Calculated properties

Calculations on a sheet of SnZnSe2 (+3.6% biaxial strain in its plane) with HSE06@PBE yield a computed band gap of 1.45 eV.
With MN15, we obtain for Zn₂SnGeP₄ (space group I-4) (shear strain of +2.4% between the [100] and [001] directions) a computed band gap of 3.03 eV.
With GW (G0W0 from r2SCAN), we obtain for Ba₃Sc₂Ge₄O₁₄ (space group C2) a computed band gap of 5.46 eV.
With rMS-RPBEl, we obtain for KAgC₂ (space group P4/mmm) (ε_biax = -2.25% in the (110) plane) a computed band gap of 2.57 eV.
With HSE06, we obtain for Sr₂CaMg₆Sb₆ (space group P-31m) a computed band gap of 1.47 eV.
With rev-vdW-DF2, we obtain for InSb₃Te₆ (space group R-3m) a computed band gap of 0.00 eV.
Calculations on CdGaPS (space group R3m) with GW (G0W0 from r2SCAN) yield a computed band gap of 2.29 eV.
With HSE06, we obtain for CdSiN₂ (space group I-42d) (ε_biax = +2.4% in the (001) plane) a computed band gap of 2.96 eV.
Calculations on S₄N₂ (space group P4₂nm) with HSE06 yield a computed band gap of 2.30 eV.
Calculations on Tl2TeS4 (space group C2/m) with HSE06+D3 yield a computed band gap of 1.34 eV.
With HSE06, we obtain for TiMo₂Se₄S₂ (space group P3m1) a computed band gap of 0.00 eV.
Calculations on W₂Re₂S₇Te (space group Pm) with HISS yield a computed band gap of 0.00 eV.
With HSE06, we obtain for Na3CrPu2Se6 (space group C2/m) a computed band gap of 1.11 eV.
With HSE06, we obtain for K₂SbF₆ (space group P4₂/mnm) a computed band gap of 1.48 eV.
With PBEsol, we obtain for Mg₆ZnO₇ (space group I4/mmm) (ε_biax = +2.4% in the (110) plane) a computed band gap of 2.55 eV.
With r2SCAN+rVV10, we obtain for CsRb₂Ca₂Cl₇ (space group I4/mmm) a computed band gap of 5.71 eV.
Calculations on Sr2SnSe5 (space group P21212) with PBE0 yield a computed band gap of 2.54 eV.
Calculations on Sr₃IrC₄ (space group C2/m) with r2SCAN yield a computed band gap of 0.00 eV.
With PBEsol, we obtain for Fe₃Pt (space group P6₃/mmc) a computed band gap of 0.00 eV.
With HSE06, we obtain for Na4SnO4 (space group P-1) a computed band gap of 3.77 eV.
Calculations on the (11-20) surface plane of GaAl₃P₃As (space group P3m1) (thickness t = 9.7 Å) with r2SCAN+D4 yield a computed band gap of 2.02 eV.
With r2SCAN, we obtain for TiNiB (space group P-3m1) (on the lattice of TiAuB) a computed band gap of 0.00 eV.
Calculations on BaGa2SiSe6 (space group P1) with DD-r2SCANH with spin-orbit coupling yield a computed band gap of 3.51 eV. In the lab, BaGa2SiSe6 (trigonal, R3) shows a band gap of 2.88 eV.
Calculations on In₂STe₂ (space group Cc) with HSE06 yield a computed band gap of 2.00 eV.
With HSE06, we obtain for Cu₂CoTe₃ (space group C2/m) a computed band gap of 0.00 eV.
With HSE06, we obtain for BiScS₂ (space group P2/c) a computed band gap of 0.00 eV.
With OFR2, we obtain for HfMn₂AsP (space group Pmmn) (periodic 2/2 multilayer) a computed band gap of 0.00 eV.
Calculations on La₃PSe₂ (space group C2/m) with HSE12s yield a computed band gap of 0.00 eV.
Calculations on Ta₉Ir₈AuGa₂Ge₇ (space group P3m1) with HSE06 yield a computed band gap of 1.34 eV.
With r2SCAN0, we obtain for half-Heusler YPtSb (uniaxial [111] strain of -0.75%) a computed band gap of 1.54 eV. In experiments on unstrained YPtSb (F-43m), the band gap is 0.16 eV (high-temperature resistivity).
With PBEsol, we obtain for delafossite CuAlO₂ (space group R-3m) (uniaxial [0001] strain of -1%) a computed band gap of 2.05 eV.
Calculations on Cd5SSeTe3 (space group R3m) with PBEsol (remark: doubtful: the gap is so narrow that the bands may be crossed or inverted) yield a computed band gap of 0.12 eV.